DFT results

Compound  Space group  System  Functional  Remark  Result  experiment
Fe2Co3Ge  P-3m1  -  r2SCAN meta-GGA  -  net magnetization 1.83 μB/atom  -
Zr3Mn  Cmcm, No. 63  -  r2SCAN meta-GGA  -  DOS at the Fermi level 1.08 per eV per atom  -
ordered ZrS0.25Te1.75  P3m1, No. 156  -  BEEF-vdW  -  volume per atom 31.9 Å³/atom  -
Gd2CoZnAs2O2  P-4m2, No. 115  -  HSE06 hybrid DFT  -  calculated smallest direct gap 1.80 eV  -
K7PbBi2B15O30  R32, No. 155  -  r2SCAN meta-GGA  -  O 2p electron count per atom (filled states) 4.9; normalized first moment of the occupied O 2p projected density of states about the VBM -3.96 eV  -
ordered Mg0.25Hg0.125Zn0.625Se  P3m1, No. 156  uniaxial strain ∥ [11-20]: -1.5%  GGA-PBEsol  -  lowest optical phonon frequency at Γ (imaginary shown as negative) 15.13 1/cm  -
BaBi2O6  Fddd, No. 70  -  r2SCAN meta-GGA  elastically unstable  ρ 6.92 g/cm3  -
Co5Ge3  C2/c, No. 15  -  r2SCAN meta-GGA  -  maximum spin moment within an atomic sphere 1.48 μ_B; min E(other magnetic orders) − min E(altermagnetic orders) -44 meV per magnetic atom  -
stannite Cu2HgSiTe4  -  3d5/2 core orbital of tellurium  HSE06 hybrid DFT  -  binding energy E_B (E_VBM = 0) 569.67 eV  -
Y2Ru3Ge5  Ibam  -  r2SCAN meta-GGA  -  ε′(633 nm) 10; Im(ε) at 633 nm 15  -
(110)-oriented Ag2GeSe2S surface  Cmc21, No. 36  SeS termination above Ge, from the bulk band edges  HSE06 hybrid DFT  -  valence band maximum below the vacuum level 5.93 eV  -
K2NaHgF6  P21/c, No. 14  -  r2SCAN meta-GGA  -  energy above the convex hull 0.0 meV per atom; cohesion energy 3.19 eV atom⁻¹; ρ 4.29 g/cm3; spin-orbit-corrected formation energy per atom -2.348 eV atom⁻¹  -
LaFBrI  R3m, No. 160  -  PET-MAD-S 1.6+D3(BJ) (machine-learned potential)  -  volume per atom 28.9 Å³/atom  -
Ti2Pd3  C2/m, No. 12  -  r2SCAN meta-GGA  -  average DOS within approximately ±0.4 eV of the Fermi level 0.891 states/eV per atom; maximum phonon frequency at Γ (simulation cell) 263.9 1/cm  -
KAtO3  R3m, No. 160  -  r2SCAN meta-GGA  -  V_zz(O) 12.9 ×10²¹ V/m²; EFG asymmetry parameter η at the O site 0.02; O quadrupolar coupling magnitude 7.99 MHz; position of the highest-frequency peak in the oxygen NQR spectrum 2.40 MHz  -
spinel CoCr2O4  -  -  r2SCAN+U  -  calculated smallest direct gap 2.67 eV  band gap 2.5 eV (single crystal, 10 K, optical conductivity onset from reflectivity)
La3Zn2Ge4  C2/m, No. 12  -  r2SCAN meta-GGA  metallic, and in good metals electrons carry most of the heat  Pugh ratio (K/G) 1.67; longitudinal wave velocity 4.39 km/s; transverse acoustic velocity 2.54 km/s; mean sound speed 2.82 km/s; Debye temperature (Θ_D) 295 K; κ_min 0.65 W m-1 K-1  -
CaZrB4  P6/mmm  -  r2SCAN meta-GGA  -  interband part of Im ε(ω) at a photon energy of 0.5 eV 2.8; interband part of Im ε(ω) at a photon energy of 0.75 eV 6.1; interband part of Im ε(ω) at a photon energy of 1 eV 8.5; interband part of Im ε(ω) at a photon energy of 1.25 eV 14; interband part of Im ε(ω) at a photon energy of 1.5 eV 13; interband part of Im ε(ω) at a photon energy of 2 eV 9.0  -
(11-20)-oriented ordered SrAuP0.5As0.5 surface  P-6m2, No. 187  11.0 Å thin film  GGA-PBEsol  -  surface electron affinity χ 3.71 eV  -
Y3In4  R-3, No. 148  -  r2SCAN meta-GGA  -  elastic constant C11 99.7 GPa; elastic constant C12 47.1 GPa; elastic constant C13 31.7 GPa; elastic constant C33 127 GPa; elastic constant C44 11.9 GPa; elastic constant C14 -2.3 GPa  -
Zr6CN  P-31c, No. 163  -  r2SCAN meta-GGA  -  interband part of Im ε(ω) at a photon energy of 3 eV 11; interband part of Im ε(ω) at a photon energy of 5 eV 8.4  -
CsTl2AgCl4  Cmcm, No. 63  -  r2SCAN+rVV10  -  energy above the convex hull 39 meV per atom; cohesion energy 3.07 eV atom⁻¹; ρ 5.08 g/cm3; spin-orbit-corrected formation energy per atom -1.283 eV atom⁻¹  -
Co2Ni3Pt5Cu6  P1, No. 1  ordered, space group P1, 41% unlike pairs  GGA-PBEsol  -  volume per atom 12.4 Å³/atom  -
(10-10)-oriented LaAuGe surface  P63mc, No. 186  Au (out of AuGe) termination above Ge (out of AuGe) and 2 La  r2SCAN meta-GGA  -  outward relaxation of surface Au atoms relative to the slab center -0.40 Å  -